Simulation summary

NaBi2USe6 (space group R3) by HSE06 => computed least direct gap 1.78 eV
BaVN2 (space group Cmce), at 300 K by r2SCAN => lattice thermal conductivity (a) 4.0 W/(m K), lattice thermal conductivity (b) 1.9 W/(m K), lattice thermal conductivity (c) 4.5 W/(m K)
Ni6Ge2Si (space group P-62m) by mTASK => density of states within about 0.2 eV of the Fermi level 0.271 states/eV per atom
As8S3 (space group R-3m) by r2SCAN+D4 => density 4.73 g/cm³, energy above competing phases 61 meV/atom, states at Fermi level 0.09 per eV per atom
TlSn2Cl5 (space group I4/mcm) by r2SCAN+rVV10 => field gradient Vzz (Tl) 1.16 ×10²¹ V/m², field gradient's asymmetry (Tl) 0.00, field gradient Vzz (Sn) 13.4 ×10²¹ V/m², field gradient's asymmetry (Sn) 0.79
Ca5Zn2Al (space group I4/mcm) by r2SCAN => formation energy -0.21 eV/atom
YAg7Al5 (space group Imm2) by r2SCAN => electrons per atom (filled shells, Y 4d) 2.2, band centre from the Fermi level (filled shells, Y 4d) -2.23 eV, electrons per atom (filled shells, Ag 4d) 9.8, band centre from the Fermi level (filled shells, Ag 4d) -5.53 eV, electrons per atom (filled shells, Al 3p) 2.6, band centre from the Fermi level (filled shells, Al 3p) -3.78 eV
ordered Cs0.5K0.5H (space group R3m) by MS2 => volume 26.7 Å³/atom
Li2O2 (space group C2/m), neutral missing O atom (v_O), O-rich by r2SCAN => formation energy 0.80 eV
In2Sc3P4N (space group Cm) by HSE12s => density of states within about 0.4 eV of the Fermi level 0.119 states/eV per atom
Ba3Pd4In2 (space group C2/m) by r2SCAN => elastic constant (C11) 64.8 GPa, elastic constant (C12) 34.0 GPa, elastic constant (C13) 32.4 GPa, elastic constant (C22) 89.0 GPa, elastic constant (C23) 44.2 GPa, elastic constant (C33) 75.9 GPa
a-Hf16.67Si16.67O66.67, interstitial H (H_i), mean over sites by HSE06 (remark: this method failed its lab check; a learned potential made the glass; the carrier often lies away from the defect) => transition level above valence band (+1/0) 5.16 eV, transition level below conduction band (+1/0) 0.78 eV, transition level above valence band (0/-1) 2.87 eV, transition level below conduction band (0/-1) 3.07 eV
Ca3Mg3Ga2 (space group P-62m) by PET-OMAD-S (machine-learned potential) => shear modulus (Hill average) 15.87 GPa, Young's modulus (Hill average) 40.99 GPa, elastic constant C11 56.01 GPa, elastic constant C12 19.38 GPa, elastic constant C13 28.19 GPa, elastic constant C33 35.12 GPa
antiperovskite Fe3PtN by r2SCAN (remark: doubtful; without LO-TO splitting) => highest zone-center phonon frequency 673 cm-1
LuZr2TaPbC3 (space group P63mc) by r2SCAN => shear modulus 101 GPa, Young's modulus 249 GPa
ScAuAs2 (space group P4/nmm) by r2SCAN => computed band gap with spin-orbit coupling 0.00 eV
Mg2CrTaN4 (space group P2/m), -1.5% uniaxial strain along [100] by HSE06 => lattice constant a 5.120 Å, lattice constant b 3.054 Å, lattice constant c 5.314 Å, density 7.112 g/cm³, mean distance to the nearest neighbour 2.095 Å, shortest distance from Mg to its first shell of neighbours 2.160 Å
Zr6PtIn2 (space group P-62m) by r2SCAN => formation energy -0.50 eV/atom
ordered MgSe0.4Te0.6 (space group I-4m2), -0.8% uniaxial strain along [001] by r2SCAN => mean transverse strain 0.318 %
Ti4ON3 (space group R-3m) by r2SCAN => shear modulus 162 GPa, Young's modulus 405 GPa
Cd0.75Mg0.25S/Hg0.25Zn0.75S on GaAs(001) by HSE06+SOC => electron barrier from the first layer into the second 0.020 eV, hole barrier from the first layer into the second -0.438 eV, computed first layer's gap 2.565 eV, computed second layer's gap 2.147 eV
BaLa2In2 (space group P4/mbm) by r2SCAN => electrons per atom (filled shells, In 5s) 1.3, band centre from the Fermi level (filled shells, In 5s) -5.19 eV, electrons per atom (filled shells, In 5p) 2.3, band centre from the Fermi level (filled shells, In 5p) -1.26 eV
K2YbMgP2 (space group P-4m2) by r2SCAN+rVV10 => energy above hull 26 meV/atom, cohesive energy 3.06 eV/atom, density 3.44 g/cm³, formation energy with spin-orbit coupling -0.890 eV/atom
CdVPd2 (space group P4/mmm) by PBEsol => lowest optical phonon at the zone centre (negative if imaginary) 97.19 cm⁻¹
Ti2Ni4CdGa (space group P4/mmm) by r2SCAN => density of states within about 0.4 eV of the Fermi level 0.933 states/eV per atom
Cs2Ni3S4 (space group P63/mmc), Cs-site Ba (Ba_Cs) by r2SCAN+rVV10 with HSE06 band edges (remark: further charges may be stable) => unpaired electrons (charge +1) 0.00, unpaired electrons (charge 0) 1
Tm3Co2Ge4 (space group C2/m) by r2SCAN => states at the Fermi level per eV per atom of its element (Tm 5d) 0.53, states at the Fermi level per eV per atom of its element (Co 3d) 0.76, states at the Fermi level per eV per atom of its element (Ge 4s) 0.020, states at the Fermi level per eV per atom of its element (Ge 4p) 0.19
Sn3Ge4C (space group P3m1), at 3 GPa by r2SCAN+D3(BJ) => volume 22.8 Å³/atom
Ti2TaMo (space group F-43m) by r2SCAN => electrons per atom (filled shells, Ti 3d) 2.8, band centre from the Fermi level (filled shells, Ti 3d) -1.38 eV, electrons per atom (filled shells, Ta 5d) 4.1, band centre from the Fermi level (filled shells, Ta 5d) -1.74 eV, electrons per atom (filled shells, Mo 4d) 5.4, band centre from the Fermi level (filled shells, Mo 4d) -1.80 eV
a-Hf0.6Al0.25Sc0.15O0.72N0.72 by r2SCAN+rVV10 (remark: a learned potential made the glass) => Cahill-Pohl minimum thermal conductivity at 300 K 0.99 W/(m K), Cahill-Pohl minimum thermal conductivity at high temperature 1.1 W/(m K), longitudinal speed of sound 5.29 km/s, transverse speed of sound 2.78 km/s
KMnInCl4 (space group P21/m) by r2SCAN+U+rVV10 shifted to the HSE06 gap => refractive index at long wavelengths 1.82, electronic permittivity 3.32, refractive index at 589 nm 1.87, birefringence at long wavelengths 0.049, birefringence at 589 nm 0.055, Abbe number 22
BaSrZnWO6 (space group Fm-3m), random alloy by HSE06 (remark: The cell didn't keep the structure that is given, since the atoms of one kind of site moved 0.11 Å together, so its values are those of a distorted form) => computed band gap with spin-orbit coupling 4.44 eV, computed least direct gap 4.60 eV; vs experimental value: undoped BaSrZnWO6 (Fm-3m): band gap 3.5 eV (powder, 295 K, diffuse reflectance)